## B3 ZnO, at 6 GPa
DFT (PBEsol) results
elastic stiffness coefficient c44: 56.65 GPa
Poisson's ratio from the Hill-averaged bulk and shear moduli: 0.409
polycrystalline longitudinal elastic wave velocity vl: 6.046 km/s
transverse elastic wave velocity in the polycrystal: 2.368 km/s
elastic-constant Debye temperature TD: 355.6 K
observed: ZnO (hexagonal, point group 6mm, P63mc) at ambient pressure: longitudinal speed of sound 6400 m/s (single crystal, extensional mode); ZnO (wurtzite, P63mc) at ambient pressure: Poisson's ratio 0.35 (single crystal, average computed from measured stiffnesses), transverse speed of sound 2.857 km/s (single crystal, 298 K, Hill average from single-crystal constants, ultrasonic pulse), Debye temperature 400 K (300 K)

## Cd₂BeSeTe₂ (space group I4̄m2)
PET-OMat-S (machine-learned potential) results
elastic stiffness coefficient c44: 25.81 GPa
Poisson's ratio from the Hill-averaged bulk and shear moduli: 0.306
polycrystalline longitudinal elastic wave velocity vl: 3.624 km/s
transverse elastic wave velocity in the polycrystal: 1.915 km/s
elastic-constant Debye temperature TD: 206.7 K

## W₂GeSi₃ (space group P4mm)
PET-MAD-S 1.6 (machine-learned potential) results
elastic stiffness coefficient c44: 172.1 GPa
Poisson's ratio from the Hill-averaged bulk and shear moduli: 0.163
polycrystalline longitudinal elastic wave velocity vl: 6.258 km/s
transverse elastic wave velocity in the polycrystal: 3.972 km/s
elastic-constant Debye temperature TD: 542.8 K

## Pd2ZrSi2 (space group I4/mmm)
PET-OMAD-S (machine-learned potential) results
elastic stiffness coefficient c44: 71.52 GPa
Poisson's ratio from the Hill-averaged bulk and shear moduli: 0.341
polycrystalline longitudinal elastic wave velocity vl: 5.651 km/s
transverse elastic wave velocity in the polycrystal: 2.777 km/s
elastic-constant Debye temperature TD: 372.5 K

## antifluorite Li2Te (space group Fm-3m)
DFT (PBE) results
elastic stiffness coefficient c44: 20.88 GPa
Poisson's ratio from the Hill-averaged bulk and shear moduli: 0.211
polycrystalline longitudinal elastic wave velocity vl: 3.868 km/s
transverse elastic wave velocity in the polycrystal: 2.340 km/s
elastic-constant Debye temperature TD: 270.5 K

## Nb₃WCo₁₂ (space group P4/mmm)
PET-OMat-S (machine-learned potential) results
elastic stiffness coefficient c44: 155.6 GPa

## Mo₃Ru₂Al (space group P4/mmm)
PET-OMat-S (machine-learned potential) results
elastic stiffness coefficient c44: 144.7 GPa
Poisson's ratio from the Hill-averaged bulk and shear moduli: 0.324
polycrystalline longitudinal elastic wave velocity vl: 6.024 km/s
transverse elastic wave velocity in the polycrystal: 3.072 km/s
elastic-constant Debye temperature TD: 416.2 K

## CdZn2S2Se (space group I-4m2)
PET-OMat-S (machine-learned potential) results
elastic stiffness coefficient c44: 35.39 GPa
Poisson's ratio from the Hill-averaged bulk and shear moduli: 0.307
polycrystalline longitudinal elastic wave velocity vl: 4.489 km/s
transverse elastic wave velocity in the polycrystal: 2.368 km/s
elastic-constant Debye temperature TD: 276.2 K

## Al₃Sb₂As (space group I4̄m2)
PET-MAD-S 1.6 (machine-learned potential) results
elastic stiffness coefficient c44: 42.65 GPa
Poisson's ratio from the Hill-averaged bulk and shear moduli: 0.258
empirically estimated Vickers hardness: 4.821 GPa
polycrystalline longitudinal elastic wave velocity vl: 4.913 km/s
transverse elastic wave velocity in the polycrystal: 2.805 km/s
elastic-constant Debye temperature TD: 308.4 K

## cubic BaCl2 (space group Fm-3m)
DFT-LDA results
elastic stiffness coefficient c44: 12.22 GPa
Poisson's ratio from the Hill-averaged bulk and shear moduli: 0.337
polycrystalline longitudinal elastic wave velocity vl: 3.891 km/s
transverse elastic wave velocity in the polycrystal: 1.930 km/s
elastic-constant Debye temperature TD: 207.3 K

## CsCl-type PdCa
r2SCAN meta-GGA results
elastic stiffness coefficient c44: 26.98 GPa
intraband plasma frequency ωp (isotropic average): 4.814 eV
direction-averaged ρλ: 17.11 10⁻¹⁶ Ω m²
Poisson's ratio from the Hill-averaged bulk and shear moduli: 0.341
polycrystalline longitudinal elastic wave velocity vl: 3.990 km/s
transverse elastic wave velocity in the polycrystal: 1.961 km/s

## LiAg₂Si (space group Fm3̄m)
DFT (PBEsol) results
elastic stiffness coefficient c44: 67.10 GPa
Poisson's ratio from the Hill-averaged bulk and shear moduli: 0.319
polycrystalline longitudinal elastic wave velocity vl: 4.535 km/s
transverse elastic wave velocity in the polycrystal: 2.340 km/s
elastic-constant Debye temperature TD: 318.5 K

## Mo₃Ni (space group Pm3̄m)
DFT (PBEsol) results
elastic stiffness coefficient c44: 148.8 GPa
intraband plasma frequency ωp (isotropic average): 7.636 eV
direction-averaged ρλ: 5.902 10⁻¹⁶ Ω m²
Poisson's ratio from the Hill-averaged bulk and shear moduli: 0.351
polycrystalline longitudinal elastic wave velocity vl: 6.080 km/s
transverse elastic wave velocity in the polycrystal: 2.910 km/s

## LaSe (space group Fm3̄m), in the LaSb lattice
r2SCAN meta-GGA results
elastic stiffness coefficient c44: 17.50 GPa
intraband plasma frequency ωp (isotropic average): 4.421 eV
direction-averaged ρλ: 14.05 10⁻¹⁶ Ω m²
Poisson's ratio from the Hill-averaged bulk and shear moduli: 0.166
polycrystalline longitudinal elastic wave velocity vl: 3.077 km/s
transverse elastic wave velocity in the polycrystal: 1.947 km/s

## rock-salt CaTe (space group Fm-3m), at 1 GPa
DFT (PBEsol) results
elastic stiffness coefficient c44: 18.81 GPa
Poisson's ratio from the Hill-averaged bulk and shear moduli: 0.249
polycrystalline longitudinal elastic wave velocity vl: 4.198 km/s
transverse elastic wave velocity in the polycrystal: 2.427 km/s
elastic-constant Debye temperature TD: 256.9 K

## TiTaIr₂ (space group P4/mmm)
PET-OMat-S (machine-learned potential) results
elastic stiffness coefficient c44: 100.2 GPa
Poisson's ratio from the Hill-averaged bulk and shear moduli: 0.328
polycrystalline longitudinal elastic wave velocity vl: 4.731 km/s
transverse elastic wave velocity in the polycrystal: 2.392 km/s
elastic-constant Debye temperature TD: 319.8 K

## Hg₂STe (space group P3m1)
DFT (PBEsol) results
elastic stiffness coefficient c44: 10.78 GPa
Poisson's ratio from the Hill-averaged bulk and shear moduli: 0.378
polycrystalline longitudinal elastic wave velocity vl: 2.879 km/s
transverse elastic wave velocity in the polycrystal: 1.276 km/s
elastic-constant Debye temperature TD: 138.0 K

## Li₂CAs₂ (space group I4/mmm)
PET-OMat-S (machine-learned potential) results
remark: doubtful: the cell is unstable against strain in DFT
elastic stiffness coefficient c44: 3.59 GPa
Poisson's ratio from the Hill-averaged bulk and shear moduli: 0.386
polycrystalline longitudinal elastic wave velocity vl: 3.408 km/s
transverse elastic wave velocity in the polycrystal: 1.467 km/s
elastic-constant Debye temperature TD: 164.0 K

## B2 CuZn
DFT (PBE) results
elastic stiffness coefficient c44: 83.13 GPa
Poisson's ratio from the Hill-averaged bulk and shear moduli: 0.368
observed: C44 82.4 GPa (experiment), Poisson's ratio 0.356 (298 K, adiabatic, Hill average of single-crystal elastic constants, ultrasonic)

## MgSc3B8 (space group P6/mmm)
DFT (PBEsol) results
elastic stiffness coefficient c44: 156.8 GPa
highest Gamma-point phonon wavenumber of the calculated cell: 769.6 cm^-1
energy relative to the composition-weighted average of MgB₂ and ScB₂ in their P6/mmm forms: 6.420 meV per atom
Poisson's ratio from the Hill-averaged bulk and shear moduli: 0.134
polycrystalline longitudinal elastic wave velocity vl: 11.12 km/s
transverse elastic wave velocity in the polycrystal: 7.228 km/s

## bcc Tl
DFT-LDA results
elastic stiffness coefficient c44: 14.31 GPa
Poisson's ratio from the Hill-averaged bulk and shear moduli: 0.413
polycrystalline longitudinal elastic wave velocity vl: 2.090 km/s
transverse elastic wave velocity in the polycrystal: 0.805 km/s
elastic-constant Debye temperature TD: 90.44 K
observed: C44 12 GPa (at 523 K, by inelastic neutron scattering); Tl (P63/mmc): longitudinal speed of sound 1630 m/s (293 K), transverse speed of sound 480 m/s, Debye temperature 78.5 K (calorimetric, low-temperature limit); Tl (hcp, P63/mmc): Poisson's ratio 0.454

## B2 RhAl (space group Pm3̄m)
DFT-LDA results
elastic stiffness coefficient c44: 123.9 GPa
Poisson's ratio from the Hill-averaged bulk and shear moduli: 0.302
polycrystalline longitudinal elastic wave velocity vl: 6.591 km/s
transverse elastic wave velocity in the polycrystal: 3.513 km/s
elastic-constant Debye temperature TD: 499.0 K

## ScInN₂ (space group R3m)
PET-OMat-S (machine-learned potential) results
elastic stiffness coefficient c44: 36.97 GPa
Poisson's ratio from the Hill-averaged bulk and shear moduli: 0.334
polycrystalline longitudinal elastic wave velocity vl: 6.131 km/s
transverse elastic wave velocity in the polycrystal: 3.064 km/s
elastic-constant Debye temperature TD: 411.7 K

## Nb₄Ru₂CN (space group P3̄m1)
PET-MAD-S 1.6 (machine-learned potential) results
elastic stiffness coefficient c44: 25.22 GPa
Poisson's ratio from the Hill-averaged bulk and shear moduli: 0.377
polycrystalline longitudinal elastic wave velocity vl: 5.884 km/s
transverse elastic wave velocity in the polycrystal: 2.611 km/s
elastic-constant Debye temperature TD: 366.1 K

## Ir2P (space group Fm-3m)
DFT (PBE) results
elastic stiffness coefficient c44: 46.70 GPa
Poisson's ratio from the Hill-averaged bulk and shear moduli: 0.348
polycrystalline longitudinal elastic wave velocity vl: 5.069 km/s
transverse elastic wave velocity in the polycrystal: 2.447 km/s
elastic-constant Debye temperature TD: 335.4 K

## CaZnSe₂ (space group P3m1)
DFT (PBEsol) results
elastic stiffness coefficient c44: -4.50 GPa

## Zn₂STe (space group P3m1), (0001) biaxial strain, ε = -3%
DFT (PBEsol) results
elastic stiffness coefficient c44: 19.92 GPa
strain energy per atom: 18.39 meV per atom
average in-plane stress (tensile positive): -3.982 GPa
Poisson's ratio from the Hill-averaged bulk and shear moduli: 0.335
polycrystalline longitudinal elastic wave velocity vl: 4.483 km/s
transverse elastic wave velocity in the polycrystal: 2.234 km/s

## B₂NP (space group P3m1)
DFT (PBEsol) results
elastic stiffness coefficient c44: 167.5 GPa
Poisson's ratio from the Hill-averaged bulk and shear moduli: 0.166
empirically estimated Vickers hardness: 29.09 GPa
polycrystalline longitudinal elastic wave velocity vl: 12.30 km/s
transverse elastic wave velocity in the polycrystal: 7.781 km/s
elastic-constant Debye temperature TD: 1240 K

## BeZrSi (space group P6₃/mmc)
DFT (PBEsol) results
elastic stiffness coefficient c44: 144.0 GPa
Poisson's ratio from the Hill-averaged bulk and shear moduli: 0.173
polycrystalline longitudinal elastic wave velocity vl: 7.888 km/s
transverse elastic wave velocity in the polycrystal: 4.960 km/s
elastic-constant Debye temperature TD: 670.4 K

## TiSnC2 (space group P-4m2)
PET-MAD-S 1.6 (machine-learned potential) results
elastic stiffness coefficient c44: 70.24 GPa
Poisson's ratio from the Hill-averaged bulk and shear moduli: 0.321
polycrystalline longitudinal elastic wave velocity vl: 6.477 km/s
transverse elastic wave velocity in the polycrystal: 3.325 km/s
elastic-constant Debye temperature TD: 453.4 K

## GaAl₂P₂N (space group I4̄m2)
PET-OMat-S+D3(BJ) (machine-learned potential) results
elastic stiffness coefficient c44: 75.41 GPa
Poisson's ratio from the Hill-averaged bulk and shear moduli: 0.258
empirically estimated Vickers hardness: 9.251 GPa
polycrystalline longitudinal elastic wave velocity vl: 7.430 km/s
transverse elastic wave velocity in the polycrystal: 4.245 km/s
elastic-constant Debye temperature TD: 554.4 K

## WSi3C4 (space group P3m1)
PET-OMAD-S (machine-learned potential) results
elastic stiffness coefficient c44: 70.81 GPa
Poisson's ratio from the Hill-averaged bulk and shear moduli: 0.291
polycrystalline longitudinal elastic wave velocity vl: 7.785 km/s
transverse elastic wave velocity in the polycrystal: 4.225 km/s
elastic-constant Debye temperature TD: 632.3 K